Values from experiment

compound, source, volume of the unit cell
"YbCu (Pnma, 8 atoms per cell, diffraction)", experimental, "186.1 Å³, or 23.26 Å³ per atom"
"Y2O3 (Ia-3, Z = 16, 295 K, diffraction)", experimental, "1192 Å³, or 14.90 Å³ per atom"
"Sr2CuWO6 (I4/m, 20 atoms per cell, powder XRD)", experimental, "247.9 Å³, or 12.40 Å³ per atom"
"PbPd3 (cubic (fcc), Pm-3m, 4 atoms per cell)", experimental, "65.16 Å³, or 16.29 Å³ per atom"
"PrSn3 (Pm-3m, Z = 1, diffraction)", experimental, "104.9 Å³, or 26.22 Å³ per atom"
"PrTeAs (Pnma, Z = 4, 153 K, diffraction)", experimental, "322.8 Å³, or 26.90 Å³ per atom"
"C9H7NO4 (P21, Z = 2, 130 K, diffraction)", experimental, "417.4 Å³, or 9.94 Å³ per atom"
"Ca2CO4 (Pnma, 28 atoms per cell, diffraction)", experimental, "258.2 Å³, or 9.22 Å³ per atom"
"Sc2Sb (Cu2Sb type, P4/nmm, 6 atoms per cell)", experimental, "137.7 Å³, or 22.96 Å³ per atom"
"CuH12PdC4N8 (Pnma, 104 atoms per cell, 100 K, diffraction)", experimental, "1092 Å³, or 10.50 Å³ per atom"
"HoAl3B4O12 (R32, hexagonal axes, 60 atoms per cell, 100 K, diffraction)", experimental, "539.9 Å³, or 9.00 Å³ per atom"
"U6Ni (U6Mn type, I4/mcm, Z = 4)", experimental, "560.3 Å³, or 20.01 Å³ per atom"
"PuTe (Fm-3m, Z = 4, 300 K)", experimental, "232.7 Å³, or 29.09 Å³ per atom"
"Ca3AsN (Pnma, Z = 4, diffraction)", experimental, "429.1 Å³, or 21.45 Å³ per atom"
"FeGe (P6/mmm, 6 atoms per cell)", experimental, "87.86 Å³, or 14.64 Å³ per atom"
"LuFe4Cu3O12 (Im-3, 40 atoms per cell, 300 K, diffraction)", experimental, "389.5 Å³, or 9.74 Å³ per atom"
"RhSe2 (pyrite, Pa-3, Z = 4)", experimental, "216.2 Å³, or 18.02 Å³ per atom"
"Rb2TiSi3O9 (P63/m, Z = 2, diffraction)", experimental, "409.5 Å³, or 13.65 Å³ per atom"
"Sr2NiWO6 (I4/m, Z = 2, 292 K, powder XRD)", experimental, "244.7 Å³, or 12.23 Å³ per atom"
"AgAs3H2O9 (P-1, Z = 2, 293 K, diffraction)", experimental, "354.8 Å³, or 11.83 Å³ per atom"
"Sc3RuC4 (Immm, Z = 2, 293 K, X-ray diffraction)", experimental, "184.1 Å³, or 11.51 Å³ per atom"
"BiAlTeO6 (P312, Z = 1, single crystal)", experimental, "111 Å³, or 12.33 Å³ per atom"
"ZnC4O2N4H4 (P21/c, Z = 4, 293 K, diffraction)", experimental, "619.3 Å³, or 10.32 Å³ per atom"
"Tb3Ir2Ge3 (Cmcm, 32 atoms per cell, single crystal, single-crystal X-ray diffraction)", experimental, "641.1 Å³, or 20.03 Å³ per atom"